Calculated properties

Calculations on alpha-Sn (space group Fd-3m) with GGA-PBEsol yield an average linear thermal expansion coefficient at 300 K of 5.493 ppm/K, a thermodynamic Grüneisen parameter γth at 300 K of 0.601, a CP(T = 300 K) of 24.26 J/(mol K) and a standard entropy at 298.15 K of 44.03 J/(mol K). Experiment gives Sn (Fd-3m) a linear thermal expansion coefficient of 4.7 10⁻⁶/K (295 K, X-ray powder diffraction), a heat capacity of 25.8 J/(mol K) (298.15 K, evaluated compilation) and a standard entropy of 45 J/(mol K) (grey, 298 K). Experiment gives Sn (I41/amd) a Grüneisen parameter of 2.1.

With GGA-PBEsol, we obtain for Ca3MgGe2 (space group Pn-3m) an average linear thermal expansion coefficient at 300 K of 16.43 ppm/K, a thermodynamic Grüneisen parameter γth at 300 K of 1.379, a CP(T = 300 K) of 145.80 J/(mol K) and a standard entropy at 298.15 K of 213.90 J/(mol K).

With PBEsol, harmonic, we obtain for RbCu3Se2 (space group P-3m1) (element: Cu) an ω_upper/ω_lower for the first phonon band gap (PBEsol, 1 if none) of 1.2, a harmonic ZPVE at the GGA-PBEsol level of 24.0 meV per atom, a S_vib (298 K, PBEsol) of 259.8 J/(mol K), a PBEsol harmonic phonon heat capacity CV at 298 K of 142.8 J/(mol K), a PBEsol copper phonon band center of 137 cm^-1 and a PBEsol rms displacement of Cu along one axis at 298 K of 0.165 Å.

With GGA-PBEsol, we obtain for CaCl2 (space group Fm-3m) a minimum optical phonon frequency ω_min at the Γ point (imaginary modes negative) of 158.8 cm^-1, an average linear thermal expansion coefficient at 300 K of 26.30 ppm/K, a thermodynamic Grüneisen parameter γth at 300 K of 2.110, a CP(T = 300 K) of 74.85 J/(mol K) and a standard entropy at 298.15 K of 106.05 J/(mol K). As measured, CaCl2 (Pnnm) has a linear thermal expansion coefficient of 22.3 10⁻⁶/K (300 to 463 K), a heat capacity of 72.9 J/(mol K) (single crystal, 298 K) and a standard entropy of 104.6 J/(mol K).

With GGA-PBEsol, we obtain for rocksalt KH (remark: doubtful) an average linear thermal expansion coefficient at 300 K of 36.33 ppm/K, a thermodynamic Grüneisen parameter γth at 300 K of 1.135, a CP(T = 300 K) of 39.18 J/(mol K) and a standard entropy at 298.15 K of 50.46 J/(mol K). When it is measured, the linear thermal expansion coefficient is 31.9 10⁻⁶/K (295 to 543 K, in situ synchrotron powder XRD) and the heat capacity is 38 J/(mol K) (298 K).

With a learned potential, quasi-harmonic to first order, at constant pressure, on a structure that the potential relaxed and DFT didn't, we obtain for AlRhSb2O8 (space group Imm2) a molar heat capacity Cp at 300 K using a machine-learning force field of 205 J/(mol K).

With PBEsol, quasi-harmonic to first order, at constant pressure, we obtain for PaOs2 (space group I-42d) a heat capacity at constant pressure at 300 K by PBEsol of 76.5 J/(mol K).

With r²SCAN+rVV10, harmonic, at constant volume, we obtain for Ca2SbI (space group R-3m) a molar heat capacity at constant volume at 298 K (harmonic, r²SCAN) of 96.4 J/(mol K).

Calculations on AlRuReO6 (space group P42nm) with r²SCAN, quasi-harmonic to first order, at constant pressure yield a heat capacity at constant pressure at 300 K (r2SCAN) of 155.7 J/(mol K).

With LDA, we obtain for B3 BeSe (at 12 GPa) an average linear thermal expansion coefficient at 300 K of 3.506 ppm/K, a thermodynamic Grüneisen parameter γth at 300 K of 0.655, a CP(T = 300 K) of 36.52 J/(mol K) and a standard entropy at 298.15 K of 39.36 J/(mol K).

Calculations on BAlPSb (space group P3m1) with PET-OMAD-S (machine-learned potential) yield a minimum optical phonon frequency ω_min at the Γ point (imaginary modes negative) of 80.58 cm^-1, an average linear thermal expansion coefficient at 300 K of 5.128 ppm/K, a linear thermal expansion coefficient perpendicular to the c axis at 300 K of -7.190 ppm/K, a c-axis coefficient of thermal expansion (CTE) at 300 K of 29.76 ppm/K, a thermodynamic Grüneisen parameter γth at 300 K of 0.780 and a CP(T = 300 K) of 79.68 J/(mol K).

Calculations on AlB2-type YB2 with GGA-PBEsol yield a standard entropy at 298.15 K of 46.17 J/(mol K).

With GGA-PBEsol, we obtain for layered LiCoO2 (space group R-3m) a minimum optical phonon frequency ω_min at the Γ point (imaginary modes negative) of 246.2 cm^-1, an average linear thermal expansion coefficient at 300 K of 11.30 ppm/K, a linear thermal expansion coefficient perpendicular to the c axis at 300 K of 7.967 ppm/K, a c-axis coefficient of thermal expansion (CTE) at 300 K of 17.98 ppm/K, a thermodynamic Grüneisen parameter γth at 300 K of 1.387 and a CP(T = 300 K) of 72.84 J/(mol K). As measured, it has a linear thermal expansion coefficient of 13 10⁻⁶/K (polycrystal, 95% dense, 323 to 673 K, dilatometry) and a heat capacity of 71.56 J/(mol K) (298.15 K, adiabatic calorimetry).

With GGA-PBEsol, we obtain for NaMgAs (space group P4/nmm) a standard entropy at 298.15 K of 102.48 J/(mol K).

With r²SCAN, harmonic, we obtain for RhIrCuSn (space group F-43m) (element: Sn) an ω_upper/ω_lower of the lowest phonon gap (r2SCAN, 1 if none) of 1, a ZPVE (r²SCAN) of 27.8 meV per atom, a S_vib(298 K, r2SCAN) of 142.4 J/(mol K), a mean vibration frequency of tin atoms with the r²SCAN meta-GGA of 168 cm^-1, a Sn-sublattice mean force constant at the r2SCAN level of 220 N/m and a r2SCAN rms vibrational amplitude of Sn per Cartesian direction at 0 K of 0.0322 Å.

With r²SCAN+rVV10, quasi-harmonic to first order, at constant pressure, with the electrons' part, if any, we obtain for PrSbTe (space group P4/nmm) a heat capacity at constant pressure at 300 K (r2SCAN) of 75.0 J/(mol K).

Calculations on wurtzite InN with GGA-PBEsol yield a standard entropy at 298.15 K of 45.98 J/(mol K). In the lab, it shows a standard entropy of 43.5 J/(mol K) (hexagonal, 298 K).

With PET-OMAD-S (machine-learned potential), we obtain for Li8SeS3 (space group Pm-3m) an average linear thermal expansion coefficient at 300 K of 26.40 ppm/K, a thermodynamic Grüneisen parameter γth at 300 K of 1.360, a CP(T = 300 K) of 262.1 J/(mol K) and a standard entropy at 298.15 K of 257.5 J/(mol K).

With PBEsol, harmonic, we obtain for LiUO3 (space group R3c) a S_vib (298 K, PBEsol) of 112.5 J/(mol K), a lowest phonon frequency at cell-doubling q-points (PBEsol, negative if imaginary) of 63 cm^-1, a highest Γ-point phonon frequency without LO-TO splitting (PBEsol) of 729 cm^-1, a mean vibrational frequency calculated with the PBEsol functional of 304 cm^-1, a harmonic ZPVE at the GGA-PBEsol level of 56.6 meV per atom and a maximum phonon frequency (PBEsol) of 729 cm^-1.

With PET-OMAD-S (machine-learned potential), we obtain for BAlSb2 (space group R3m) a standard entropy at 298.15 K of 112.36 J/(mol K).

Calculations on NaYO2 (space group R-3m) with PET-OMAD-S (machine-learned potential) yield a minimum optical phonon frequency ω_min at the Γ point (imaginary modes negative) of 125.2 cm^-1, an average linear thermal expansion coefficient at 300 K of 15.02 ppm/K, a linear thermal expansion coefficient perpendicular to the c axis at 300 K of 9.664 ppm/K, a c-axis coefficient of thermal expansion (CTE) at 300 K of 25.72 ppm/K, a thermodynamic Grüneisen parameter γth at 300 K of 1.397 and a CP(T = 300 K) of 86.80 J/(mol K).

Calculations on RuNiAl2 (space group P4/mmm) with GGA-PBEsol yield a minimum optical phonon frequency ω_min at the Γ point (imaginary modes negative) of 167.0 cm^-1, an average linear thermal expansion coefficient at 300 K of 9.103 ppm/K, a linear thermal expansion coefficient perpendicular to the c axis at 300 K of 9.530 ppm/K, a c-axis coefficient of thermal expansion (CTE) at 300 K of 8.250 ppm/K, a thermodynamic Grüneisen parameter γth at 300 K of 1.773 and a CP(T = 300 K) of 90.48 J/(mol K).

With r²SCAN, harmonic, at constant volume, we obtain for BaAc2PtO5 (space group P4/mbm) (element: Ba) a molar heat capacity at constant volume at 298 K (harmonic, r²SCAN) of 193.5 J/(mol K).

With PET-OMAD-S (machine-learned potential), we obtain for HfSiS (space group P4/nmm) a minimum optical phonon frequency ω_min at the Γ point (imaginary modes negative) of 98.05 cm^-1, an average linear thermal expansion coefficient at 300 K of 7.690 ppm/K, a linear thermal expansion coefficient perpendicular to the c axis at 300 K of 8.388 ppm/K, a c-axis coefficient of thermal expansion (CTE) at 300 K of 6.296 ppm/K, a thermodynamic Grüneisen parameter γth at 300 K of 1.395 and a CP(T = 300 K) of 66.93 J/(mol K).